Simulation summary

Within r²SCAN+rVV10, a self-trapped hole (STH) in Sr2ZnP2 (Ibam, orthorhombic) (remark: no self-trapped carrier was found) is found to have a polaron stabilization energy of 0.00 eV.

Within r²SCAN+U, V3O5F (P-1, triclinic) is found to have a number of 3d electrons per vanadium atom in filled states of 3.0, a VBM-referenced center of mass of the occupied V 3d partial DOS of -3.58 eV, a number of 2p electrons per oxygen atom in filled states of 4.9, a VBM-referenced center of mass of the occupied O 2p partial DOS of -4.52 eV, a number of 2p electrons per fluorine atom in filled states of 5.6 and a VBM-referenced center of mass of the occupied F 2p partial DOS of -6.36 eV.

Within hybrid DFT (HSE06), AuAlO2 (R-3m) is found to have a calculated min. direct gap of 2.71 eV, a calculated electronic band gap Eg with SOC included of 1.67 eV and a calculated smallest same-k valence-to-conduction gap with SOC of 2.42 eV.

Within HSE06 + spin-orbit coupling, hole carriers in BaLaAgTe2Se (Cmcm, orthorhombic) is found to have a largest ratio of power factor to scattering time at 300 K of 6.3 ×10¹⁰ W/(m K² s), a largest ratio of power factor to scattering time at 600 K of 16 ×10¹⁰ W/(m K² s) and a largest ratio of power factor to scattering time at 900 K of 26 ×10¹⁰ W/(m K² s).

Within DFT (r2SCAN), Sr2ZnS2F2 (P-4m2, tetragonal) is found to have an E_form of -2.77 eV/atom.

K3PdF6 (P21/c, monoclinic) was studied in DFT (r2SCAN), where its Curie–Weiss temperature equals -0.83 K.

Within DD-RSH-CAM with spin-orbit coupling, InAlF6 (R-3, rhombohedral) is found to have a calculated bandgap energy of 12.12 eV.

Within DFT (r2SCAN), the a-Al2O3/crystalline TiZrC2 interface, with 7 interfacial O atoms per nm² (remark: a learned potential made the glass) is found to have a Φm of the separated electrode of 4.716 eV.

Within DFT-PBEsol, LiZnSH (R-3m, rhombohedral) is found to have a calculated bandgap energy of 2.50 eV.

Sc3AlB4 (Pmmm, orthorhombic) was studied in DFT (r2SCAN), where its mean net atomic charge of Sc from Bader analysis equals 1.52 e, its mean net atomic charge of Al from Bader analysis equals -0.29 e and its mean net atomic charge of B from Bader analysis equals -1.07 e.

Within r²SCAN+rVV10, Pb2In3SbS8 (R3m) is found to have a V/N of 26.9 Å3/atom.

Within DFT-PBEsol, TiWAl (I4mm, tetragonal) (remark: doubtful) is found to have a room-temperature resistivity of 86.8 micro-ohm cm.

Within DFT (r2SCAN), La2HgOsO8 (C2/m) is found to have a V/N of 15.0 Å3/atom.

Within DFT (r2SCAN), Ti4AsN2 (Cmcm, orthorhombic) is found to have a bare intraband plasma frequency ħω_p of 2.90 eV, a smallest principal Drude plasma energy ħω_p of 1.94 eV, an energy of the lowest plasmon mode of 20.11 eV, a localized surface plasmon resonance quality factor −ε1/ε2 at 633 nm of 0.18, an absorptance averaged over the solar spectrum in the opaque limit of 41 % and a visible light transmittance of a 10 nm film of 24 %.

FePt2Cu (Pmmm, orthorhombic) was studied in DFT (r2SCAN), where its 11 component of the elastic stiffness tensor in Voigt notation equals 323 GPa, its 12 component of the elastic stiffness tensor in Voigt notation equals 203 GPa, its 13 component of the elastic stiffness tensor in Voigt notation equals 123 GPa, its 22 component of the elastic stiffness tensor in Voigt notation equals 270 GPa, its 23 component of the elastic stiffness tensor in Voigt notation equals 185 GPa and its 33 component of the elastic stiffness tensor in Voigt notation equals 361 GPa.

Si2PoSe3 (Cm, monoclinic) was studied in hybrid DFT (HSE06), where its calculated min. direct gap equals 1.88 eV, its calculated electronic band gap Eg with SOC included equals 1.73 eV and its calculated smallest same-k valence-to-conduction gap with SOC equals 1.90 eV.

Within DFT-PBEsol, InGa3N4 (R3m, rhombohedral) is found to have a lowest zone-centre optic mode frequency (negative when imaginary) of 73.89 cm-1.

Within r²SCAN+rVV10, melt-quenched amorphous Si0.55H0.45 (mass density 1.650 g cm⁻³) (remark: a learned potential made the glass) is found to have a harmonic cV at 500 K of 1.18 J g⁻¹ K⁻¹ and a harmonic cV at 600 K of 1.24 J g⁻¹ K⁻¹.

Within DFT (r2SCAN), HfTaFe4 (P-3m1, trigonal) is found to have a maximum on-site magnetic moment of 2.58 μB, a magnetization of 1.10 T, a magnitude of the spin polarization at the Fermi level of 31 % and an E(lowest non-FM order) − E(FM) of 21 meV per magnetic atom.

a Ti6Ge2C(10-13) slab (P-3m1, trigonal) was studied in DFT (r2SCAN), where its work function φ equals 3.58 eV.

Within DFT (r2SCAN), CsScH2As2O8 (P-1, triclinic) is found to have an energy above the hull (EAH) of 0.0 meV per atom, a cohesive energy (E_coh) of 4.62 eV/atom and a D_calc of 3.83 g/cm3.

BaSi2 (P6/mmm) (-1% biaxial strain in the (11-20) plane) was studied in DFT (r2SCAN), where its cell length a equals 4.103 Å, its c lattice constant equals 5.065 Å, its D_calc equals 4.297 g/cm3, its average nearest-neighbor distance ⟨dNN⟩ equals 2.737 Å, its shortest Ba nearest-neighbour distance equals 3.448 Å and its longest Ba–neighbour distance in the first coordination sphere equals 3.493 Å. Experiment gives unstrained BaSi2 (P6/mmm) a = 4.39, c = 4.83 Å (diffraction). Experiment gives unstrained BaSi2 (orthorhombic BaSi2 type, Pnma) a density of 3.54 g/cm³.

Within DFT (r2SCAN), NiZn2Al (P63/mmc, hexagonal) is found to have a N_3d(EF) of Ni in states/(eV·Ni atom) of 0.23, a N_3d(EF) of Zn in states/(eV·Zn atom) of 0.010 and a N_3p(EF) of Al in states/(eV·Al atom) of 0.36.

calcium pyrosulfate (CaS2O7) (P-1, triclinic) was studied in DFT (r2SCAN), where its incompressibility equals 22 GPa.

Within r²SCAN+rVV10, BiSnSe3 (P21/m, monoclinic) is found to have a modulus of rigidity of 13.9 GPa, a Young modulus of 37.0 GPa, a Poisson coefficient of 0.33, a D_calc of 6.56 g/cm3, a bulk modulus of elasticity of 35.1 GPa and a universal anisotropy index A^U of 1.1.

Within r²SCAN with HSE06 band edges, Cl vacancy in Ca2VO4Cl (Pbcm) (remark: further charges may be stable) is found to have a transition level ε(+/0) measured from the VBM of 3.45 eV and a transition level ε(+/0) measured down from the CBM of 1.48 eV.

Within optB88-vdW, Hf4Ga2CN (P-3m1, trigonal) (at the lattice parameters of Ti4Ga2CN) is found to have a near-Fermi-level density of states (DOS, window half-width ≈ 0.2 eV) of 0.310 states/eV per atom.

Within DFT (r2SCAN), a random alloy of La3Ta0.5Sb0.5O7 (Cmcm) is found to have a mixing energy of -0.3 meV per atom, a mixing enthalpy interaction parameter of -0.014 eV per shared site, a D_calc of 6.83 g/cm3 and a volume expansion relative to Vegard's rule of 0.1 %.

Within DFT (r2SCAN), YbCuBi (P63/mmc, hexagonal) is found to have an interband ε2 at 3 eV of 13 and an interband ε2 at 5 eV of 7.9.

Rb3BeF5 (I4/mcm, tetragonal) was studied in DFT (r2SCAN), where its E_form equals -3.21 eV/atom.

Zr6Zn2In (Immm, orthorhombic) was studied in DFT (r2SCAN), where its N_4d(EF) of Zr in states/(eV·Zr atom) equals 1.10, its N_3d(EF) of Zn in states/(eV·Zn atom) equals 0.027, its N_5s(EF) of In in states/(eV·In atom) equals 0.014 and its N_5p(EF) of In in states/(eV·In atom) equals 0.23.

Within GW (G0W0@HSE06), BaSrScNbO6 (Cm) (-0.5% biaxial strain in the (001) plane) is found to have a calculated bandgap energy of 4.97 eV.